First-principles data

## cuprite Cu2O, magnesium-for-copper substitution adjacent to a zinc-for-copper substitution
r²SCAN results
remark: the host may rearrange around Mg_Cu–Zn_Cu(+1)
(2+/+) double donor level above the valence band: -0.37 eV

## rock-salt YS
PET-MAD-S 1.6 (machine-learned potential) results
volume: 21.2 Å³/atom
expt.: volume 20.65 Å³/atom (diffraction)

## L1₂-ordered Pt3Ag, +1% [110] uniaxial strain
PET-OMat-S (machine-learned potential) results
strain energy per atom: 0.743 meV atom⁻¹
uniaxial tensile stress (negative in compression): 1.463 GPa

## triclinic TeO2 in #2, at a temperature of 300 K
r2SCAN+rVV10 results
median mean free path of heat-carrying phonons: 25 nm
median speed of heat-carrying phonons: 2.1 km s⁻¹
median relaxation time of heat-carrying phonons: 10 ps

## trigonal SrBeSbH in #156, +1.5% [0001] uniaxial strain
LDA results
strain energy per atom: 0.919 meV atom⁻¹
uniaxial tensile stress (negative in compression): 1.119 GPa

## Fe3Al2Ge in P-3m1
r²SCAN results
remark: doubtful
stiffness matrix element C44: -651.7 GPa
largest local spin magnetic moment μ_spin: 1.121 μ_B

## orthorhombic RbErZnTe3 in #63
r2SCAN+rVV10 results
m_h* along a: 0.18 mₑ
m_h* (∥ c): 1.3 mₑ
m*_h,b: 2.0 mₑ

## cubic InPuF6 in #225
r²SCAN results
μ_Pu: 4.39 μ_B

## rhombohedral MgHgS2 in #160, at a temperature of 300 K
r²SCAN results
median group velocity of heat-carrying phonons along the direction of highest thermal conductivity: 2.4 km s⁻¹
median phonon scattering time for heat-carrying modes in the direction of best heat conduction: 4.0 ps

## tetragonal Mg3BN3 in #123, boron self-interstitial, in the growth regime where the defect forms most readily
r2SCAN with HSE06 band edges results
remark: further charges may be stable
formation energy (charge +1, Fermi level at VBM): 1.27 eV

## MnGa0.25Al0.75 in #123, random alloy
r²SCAN results
enthalpy of mixing: -1.2 meV atom⁻¹
Ω (regular solution model): -0.013 eV per shared site
total spin moment per atom: 0.00 Bohr magnetons per atom
theoretical density: 5.51 g/cm^3
excess volume relative to Vegard's law: 0.0 %

## KCuS in Pnma, electrons
HSE06 with spin–orbit coupling results
900 K Seebeck coefficient when doped to 1e+18 carriers per cubic centimeter: -614 μV/K
900 K Seebeck coefficient when doped to 1e+19 carriers per cubic centimeter: -417 μV/K
900 K Seebeck coefficient when doped to 1e+20 carriers per cubic centimeter: -229 μV/K
900 K Seebeck coefficient when doped to 1e+21 carriers per cubic centimeter: -91 μV/K